Computed values

Mg$_3$Si$_2$ [P4$_3$2$_1$2] by r2SCAN meta-GGA (remark: elastically unstable) => elastic constant C$_{11}$ 60.0 GPa, elastic constant C$_{12}$ 66.1 GPa, elastic constant C$_{13}$ 52.5 GPa, elastic constant C$_{33}$ 91.6 GPa, elastic constant C$_{44}$ 33.3 GPa, elastic constant C$_{66}$ 12.6 GPa
L21 Fe$_2$GaTa by r2SCAN meta-GGA => electronic density of states at the Fermi level N(E$_F$) 0.40 per eV per atom
Nb$_5$Ta$_2$Ti [I4/mmm] by HSE06 hybrid DFT (remark: doubtful: it includes the strain energy of another functional's geometry) => formation enthalpy 0.03 eV per atom
GaNiZn [P4$_2$/mmc] by r2SCAN+rVV10 => elongation of the Wulff shape 1.11, ECS flatness 1, Wulff area ratio A$_{hkl}$/A$_{total}$ for the dominant form 27 %, ⟨γ⟩_Wulff 1.63 J m⁻², formation energy ΔE$_f$ for a 5 nm crystallite -0.093 eV per atom, Wadell sphericity of the Wulff polyhedron 0.96
MnN$_3$Sr$_3$ [P6$_3$/m] by DFT-LDA => mean density of states in a window of roughly ±0.4 eV centred on E$_F$ 0.503 states/eV per atom, DOS spin polarization near E$_F$ 46.90 %, largest local magnetic moment (spin contribution) 1.036 Bohr magnetons
Hf$_2$ScZn$_2$ [Cmcm] by r2SCAN meta-GGA => DOS at E$_F$ with SOC 0.56 per eV per atom, cohesive energy with SOC 4.02 eV per atom
Si by GGA-PBEsol => volume 20.1 Å³/atom [observed: volume 20.02 Å³/atom (298 K, diffraction)]
PdRhScSn [F$\bar{4}$3m] by r2SCAN meta-GGA => elastic constant C$_{11}$ 177 GPa, elastic constant C$_{12}$ 142 GPa, elastic constant C$_{44}$ 70.2 GPa